{"formula": "monoclinic Tl₃GdS₃", "sg": "P2₁/m, monoclinic", "xc": "r2SCAN+rVV10", "mean Gd spin magnetic moment including the spin polarization it induces [μB]": 7}
{"formula": "orthorhombic Bi₂O₂(BO₃)", "sg": "Cmc2₁, orthorhombic", "xc": "r²SCAN", "real part of the dielectric constant at a wavelength of 633 nm": 2.6, "imaginary part of the dielectric constant at a wavelength of 633 nm": 1.6}
{"formula": "monoclinic La₂Zn₂Ga", "sg": "C2/m, monoclinic", "xc": "r²SCAN", "elastic constant C44 [GPa]": 43.4, "elastic constant C55 [GPa]": 12.5, "elastic constant C66 [GPa]": 25.0, "elastic constant C15 [GPa]": -3.5, "elastic constant C25 [GPa]": 2.2, "elastic constant C35 [GPa]": 2.1}
{"formula": "triclinic ZnBe₃P₂N₆", "sg": "P1, triclinic", "xc": "AFQMC on the volume (with the RPA's size correction)", "AFQMC equilibrium volume [A^3/atom]": 8.48, "relative change in cell volume on going from DFT to auxiliary-field QMC [%]": 0.4, "bulk modulus K calculated with AFQMC [GPa]": 210}
{"formula": "Sc2ZrAu2", "sg": "P4/mbm", "xc": "r²SCAN", "average Bader volume of Sc [Å³]": 11.4, "average Bader volume of Zr [Å³]": 21.9, "average Bader volume of Au [Å³]": 29.3}
{"formula": "orthorhombic CrFeIr₂", "sg": "Pmm2, orthorhombic", "case": "Mo atom occupying a Cr lattice site, on 1 of 8 sublattice sites", "xc": "SevenNet-0 (machine-learned potential)", "ΔE_sub [eV]": -0.32}
{"formula": "tetragonal LaSc₂Mg₃", "sg": "P4/mmm, tetragonal", "xc": "r²SCAN", "plasma energy ħω_p [eV]": 2.66, "rms electron group velocity at EF [×10⁵ m/s]": 2.83, "λ × ρ0 [×10⁻¹⁶ Ω m²]": 21.8, "minimum plasma frequency [eV]": 2.10, "ħω_p (max) [eV]": 2.91, "resistivity scaling figure of merit ρλ for the best axis [×10⁻¹⁶ Ω m²]": 18.2}
{"formula": "LuZnSn2", "sg": "P4/nmm", "xc": "PBEsol + spin-orbit coupling", "superconducting Tc for a Coulomb pseudopotential of 0.10 [K]": 1.6, "superconducting Tc for a Coulomb pseudopotential of 0.16 [K]": 0.59}
{"formula": "cubic BaGe₂", "sg": "P4₃32, cubic", "xc": "r²SCAN", "E_hull [meV atom⁻¹]": 50, "energy of cohesion [eV/atom]": 3.85, "calculated density [g/cm³]": 5.60, "experiment": "BaGe2 (orthorhombic BaSi2 type, Pnma): density = 5.14 g/cm³"}
{"formula": "monoclinic Na₃Mg₂SbO₆", "sg": "C2/m, monoclinic", "xc": "r²SCAN", "Sb quadrupolar coupling magnitude [MHz]": 38.9, "highest zero-field quadrupole resonance frequency of the Sb nuclei [MHz]": 11.4}
{"formula": "ZrIn3", "sg": "I4/mmm", "case": "+2.4% biaxial strain in the (001) plane", "xc": "HSE06", "V/N [A^3/atom]": 23.1}
{"formula": "body-centered cubic Li", "xc": "r²SCAN", "V/N [A^3/atom]": 21.0, "experiment": "volume = 21.61 Å³/atom (293 K, diffraction)"}
{"formula": "tetragonal Zr₂TiPdN", "sg": "P4/mmm, tetragonal", "xc": "r²SCAN", "lightness (L*)": 75, "colour parameter a*": 2, "CIELAB b*": -1, "metric chroma C*ab": 2}
{"formula": "melt-quenched amorphous As₂₄Se₇₆ (at.%)", "xc": "r2SCAN+rVV10", "remark": "a learned potential made the glass", "phonon heat capacity Cv(100 K) in the harmonic approximation [kJ/(kg K)]": 0.227, "phonon heat capacity Cv(150 K) in the harmonic approximation [kJ/(kg K)]": 0.268, "phonon heat capacity Cv(200 K) in the harmonic approximation [kJ/(kg K)]": 0.288, "phonon heat capacity Cv(250 K) in the harmonic approximation [kJ/(kg K)]": 0.298, "phonon heat capacity Cv(300 K) in the harmonic approximation [kJ/(kg K)]": 0.304, "phonon heat capacity Cv(400 K) in the harmonic approximation [kJ/(kg K)]": 0.311}
{"formula": "tetragonal Ir₂InGa₂", "sg": "P4/mbm, tetragonal", "xc": "r²SCAN", "E_f [eV/atom]": -0.34}
{"formula": "diamond-cubic Ge", "sg": "Fd3̄m, cubic", "case": "Si–Si defect pair (Si_Ge–Si_Ge)", "xc": "HSE06", "pair binding energy (Si_Ge× + Si_Ge× ⇌ (Si_Ge-Si_Ge)×, isolated defects minus complex) [eV]": 0.00}